Simulation summary

According to r²SCAN, BiRuO$_{3}$ [Cc] has a ρ$_{calc}$ of 9.63 g/cm3, an energy relative to the most stable decomposition products of 132 meV/atom, an E$_{coh}$ of 4.47 eV/atom and an electronic DOS g(E$_{F}$) of 0.17 per eV per atom.
According to r²SCAN, Mg$_{2}$ZrAu$_{3}$ [P4/mmm] has an ω$_{p}$ of 5.44 eV, a root mean square (RMS) electron velocity on the Fermi surface of 6.94 ×10⁵ m/s, a figure of merit ρ$_{0λ}$ of 12.3 ×10⁻¹⁶ Ω m², an ω$_{p}$,min of 3.44 eV, a Drude plasma energy (maximum over directions) of 6.20 eV and a product of bulk resistivity and mean free path (ρ$_{0λ}$) along the optimal axis of 9.66 ×10⁻¹⁶ Ω m².
At the r2SCAN+U level, Sc$_{2}$AlVO$_{6}$ [R3] shows a calculated minimum direct band gap of 1.57 eV.
At the r²SCAN level, SrMgGe [P4/nmm] shows an asymmetry parameter of the electric field gradient at Ge of 0.00, a magnitude of the Ge quadrupole coupling constant of 17.0 MHz and a highest Ge NQR frequency of 2.83 MHz.
According to r²SCAN, Hf$_{5}$Se$_{4}$ [I4/m] has a NN Hf–Se separation of 2.73 Å.
According to r²SCAN, LiTaTeO$_{6}$ [P$\bar{3}$1c] has an electronic part of the relative permittivity at the r²SCAN level of 4.66.
At the r²SCAN level, ScNi2B4 [Immm] shows a reflectivity for light of wavelength 450 nm of 44 %, a reflectivity for light of wavelength 550 nm of 50 %, a reflectivity for light of wavelength 633 nm of 52 % and a reflectivity for light of wavelength 650 nm of 54 %.
At the HISS level, ordered IrPTe$_{0.75}$S$_{0.25}$ [R3] ((0001)-plane biaxial strain: +3%, cell clamped out of plane) (remark: without LO-TO splitting) shows a highest-frequency Γ mode without LO–TO splitting of 408 1/cm.
According to HSE, a Rb self-interstitial in ordered Cs$_{0.4}$Rb$_{0.6}$Br [C2/m] has a trap level E$_{t}$ − E$_{v}$ (+/0) of 4.99 eV and a trap depth E$_{c}$ − E$_{t}$ (+/0) of 0.21 eV.
At the r²SCAN level, CsRbIn$_{2}$O$_{3}$ [P2$_{1}$3] shows an E$_{form}$ of -1.50 eV/atom.
At the r2SCAN+rVV10 level, the NiAl(110)/tetragonal GeO$_{2}$(100) interface, coincidence cell 2 (remark: this method failed a lab check: work of separation) shows a work of separation W$_{sep}$ of 1.09 J m-2.
Measurements on Nb3Pt (Pm-3n) find a volume of 16.96 Å³/atom (diffraction). According to LDA, A15 Nb$_{3}$Pt [Pm$\bar{3}$n] has an average volume per atom of 16.5 Å^3/atom.
At the r2SCAN+rVV10 shifted to the HSE06 gap level, C$_{6}$H$_{3}$FeN$_{2}$O$_{5}$ [C2/c] shows a refractive index n at 36° from [100] (λ = 589 nm) of 1.82, a b-axis refractive index at 589 nm of 1.96 and a 589 nm refractive index for polarization 37° off the c-axis of 2.10.
At the r²SCAN level, AgZnCr$_{4}$Se$_{8}$ [F$\bar{4}$3m] (T = 300 K) shows a heat-carrier mean free path (median) of 130 nm, a median heat-carrier speed of 2.0 km/s and a median relaxation time τ of the heat carriers of 40 ps.
At the r2SCAN+rVV10 shifted to the HSE06 gap level, C$_{8}$H$_{12}$CuN$_{6}$O$_{4}$ [P$\bar{1}$] shows a direct absorption edge (α = 1 μm⁻¹) of 3.68 eV, a calculated onset energy in excess of the band gap E$_{g}$ of 0.16 eV, a direct absorption edge (α = 10 μm⁻¹) of 3.73 eV, a direct absorption coefficient at 589 nm of 0.00 per μm and a theoretical maximum power conversion efficiency of a 0.5 μm thick solar cell from direct absorption of 0.6 %.
According to r2SCAN+rVV10, La$_{2}$Sc$_{2}$BiSb [I4mm] has a G-modulus of 32.9 GPa, an E-modulus of 84.0 GPa, a Poisson's ratio (μ) of 0.27, a ρ$_{calc}$ of 6.60 g/cm3, an incompressibility K of 62.2 GPa and a universal elastic anisotropy (A$_{U}$) of 0.48.
At the r2SCAN+rVV10 level, amorphous Zn79Ga12In9 oxide (remark: a learned potential made the glass) shows a volumetric mass density of 5.659 g/cm3, an E-modulus of 93.131 GPa, a mean number of nearest neighbours around a cation of 4.255, an average bond distance of 1.988 Å and a formation energy per atom (E$_{form}$) of -1.628 eV/atom.
At the r2SCAN+rVV10 level, Y$_{3}$Sb$_{2}$Se [Immm] shows a mean net atomic charge of Y from Bader analysis of 1.73 e, a mean net atomic charge of Sb from Bader analysis of -1.83 e and a mean net atomic charge of Se from Bader analysis of -1.54 e.
At the r2SCAN+rVV10 level, Ba6PN2 [C2/m] shows an asymmetry parameter of the electric field gradient at P of 0.91 and an asymmetry parameter of the electric field gradient at N of 0.04.
At the r2SCAN + spin-orbit coupling level, ThCr2Si2 [I4/mmm] shows a magnetocrystalline anisotropy energy of 0.35 meV per magnetic atom.
According to r²SCAN, the (631) Fe$_{8}$Co surface [I4/mmm] has a surface energy of 2.67 J m-2.
According to r2SCAN+rVV10 with HSE06 band edges, Si(110) with a KBiS$_{2}$(10$\bar{1}$1) overlayer, coincidence cell 4 has a valence band offset (KBiS$_{2}$ relative to Si) of -0.876 eV and a conduction band offset (KBiS$_{2}$ relative to Si) of -0.299 eV.
At the r²SCAN level, VWCu$_{2}$ [P$\bar{1}$] (remark: the magnetic order is undecided) shows a site magnetic moment (max.) of 0.58 μB, a μ_0M_s of 0.02 T and a Fermi-level spin polarization magnitude of 5 %.
At the r2SCAN+rVV10 level, Te$_{6}$O$_{11}$Br$_{2}$ [Cmcm] shows a mean Bader basin volume V$_{Bader}$ of Te of 16.2 Å^3, a mean Bader basin volume V$_{Bader}$ of Br of 32.2 Å^3 and a mean Bader basin volume V$_{Bader}$ of O of 14.0 Å^3.